First-principles data

compound, space group, case, theory, remark, result, lab value
CaAl4O7, "C2/c, No. 15", "interstitial Ca, in the growth that favours it most", r²SCAN with HSE06 band edges, further charges may be stable, formation energy with Fermi level at valence band top (charge +2) -6.72 eV, -
ScZn12 on Si(111), -, -, r²SCAN with HSE06 band edges, this method failed its lab check, electron barrier 0.40 eV; hole barrier 0.71 eV, -
Pb2CoWO6, C2/m, -, r²SCAN+U, -, lowest optical vibration at Γ 22 cm⁻¹, -
β-Si3N4, P63/m, Ga on Si's site, DFT-HSE06, further charges may be stable, zero phonon line (electron capture at charge 0) 5.08 eV; relaxation energy (electron capture at charge 0) 0.86 eV; mean phonon energy (electron capture at charge 0) 87 meV; lower bound on the Huang Rhys factor (electron capture at charge 0) 9.9; classical barrier to nonradiative capture (electron capture at charge 0) 5.15 eV; emission peak if radiative (electron capture at charge 0) 4.22 eV, -
Ca2(AsO4)Cl, "Pbcm, No. 57", -, r²SCAN shifted to the HSE06 gap, -, onset of direct absorption at 1 per μm 6.27 eV; calculated onset above band gap 0.50 eV; onset of direct absorption at 10 per μm 6.99 eV; direct absorption at 589 nm 0.00 per μm; efficiency of an ideal solar cell 0.5 μm thick by direct absorption 0.0 %, -
Eu3Cu2Zn2P4, P-3m1, -, DFT-r2SCAN, -, shear modulus 51.6 GPa; Young's modulus 126 GPa; Poisson ratio 0.22; density 6.48 g/cm³; hydrostatic bulk modulus 75.3 GPa; universal anisotropy index 0.22, -
PdO2, "P6_3mc, No. 186", "+1.5% biaxial strain in the (0001) plane, other dimensions held", HSE06+D3(BJ), -, calculated band gap 2.47 eV, -
K3GeTe3, "C2/c, No. 15", -, r²SCAN+rVV10, -, calculated band gap 1.48 eV, -
B3As2Sb, I-4m2, -2% biaxial strain in the (001) plane, DD-RSH-CAM, -, calculated band gap 1.18 eV, -
Rb4LaAc3S8, R-3m, -, r²SCAN+rVV10 shifted to the HSE06 gap, -, onset of direct absorption at 1 per μm 3.76 eV; calculated onset above band gap 0.11 eV; onset of direct absorption at 10 per μm 3.94 eV; direct absorption at 589 nm 0.00 per μm; efficiency of an ideal solar cell 0.5 μm thick by direct absorption 0.4 %, -
"In0.375Ga0.625As0.8125Sb0.1875/Al0.125Ga0.875As0.5625Sb0.4375 heterojunction, (001) orientation, at the in-plane lattice constant of InP", -, -, HSE06 + spin-orbit coupling, -, electron barrier from the first layer into the second 0.437 eV; hole barrier from the first layer into the second -0.0987 eV; calculated first layer's gap 0.505 eV; calculated second layer's gap 0.843 eV, -
DyAl, "Pbcm, No. 57", -, DFT-r2SCAN, -, shear modulus 48.2 GPa; Young's modulus 117 GPa; Poisson ratio 0.22; density 6.80 g/cm³; hydrostatic bulk modulus 68.8 GPa; universal anisotropy index 0.14, "density = 6.783 g/cm³ (rhombic, X-ray density)"
La4RuN, "C2/m, No. 12", -, r²SCAN+rVV10, -, magnetisation 0.058 T; spin polarisation at Fermi level -6 %, -
zinc-blende BP, F-43m, -, DFT (LDA), -, volume 11.3 Å³ per atom, volume = 11.77 Å³/atom (diffraction)
Na3BS3, C2/c, -, the RPA on formation and cohesion (on r²SCAN's orbitals), -, cohesive energy by the RPA 3.58 eV per atom; formation energy by the RPA -1.18 eV per atom, -
KAgSe2, "P2_1/c, No. 14", -, r²SCAN+rVV10, -, density 4.51 g/cm³; cohesive energy 2.91 eV/atom, -
ordered Bi2Se2.5S0.5, "C2/m, No. 12", -, HSEsol, -, calculated least direct gap 0.69 eV; density 7.10 g/cm³; energy above competing phases 80 meV/atom, -
Cu7Si, "Immm, No. 71", -, DFT-HSE06, -, volume 11.9 Å³ per atom, -
TaAu3, "Pmmn, No. 59", -, OFR2, -, density of states within about 0.4 eV of the Fermi level 0.387 states/eV per atom, -
SrMgP3O2N5(10-1) surface, "P2_1/c, No. 14", "outermost layer P, subsurface 2 N, O, SrMgN, P2O, 2 N, 2 N, P2O, SrMgN, O, 2 N, P, P, 2 N, O, SrMgN and P2O", DFT-r2SCAN, -, outer atoms move out from slab middle (P) -0.56 Å, -
ordered Ga0.2Al0.8As, "I-4, No. 82", -, DFT-HSE06, -, calculated least direct gap 2.54 eV; calculated band gap with spin-orbit coupling 1.98 eV; density 4.00 g/cm³; energy above competing phases 2 meV/atom, -
NaErSe2, R-3m, -, DFT-r2SCAN, -, mean on site force constant (Na) 29 N/m; mean on site force constant (Er) 123 N/m; mean on site force constant (Se) 94 N/m, -
C9H9NO3S, "P-1, No. 2", -, r²SCAN+rVV10, -, bulk over shear modulus 2.31; longitudinal sound speed 3.66 km/s; transverse sound speed 1.92 km/s; mean sound speed 2.15 km/s; Debye temperature 303 K; minimum lattice thermal conductivity 0.94 W/(m K), -
R-3c Zr3O(0001) on Fm-3m La(111), -, -, r²SCAN+rVV10, -, work of separation 2.70 J/m²; shortest distance across 3.03 Å; contact potential 0.99 eV, -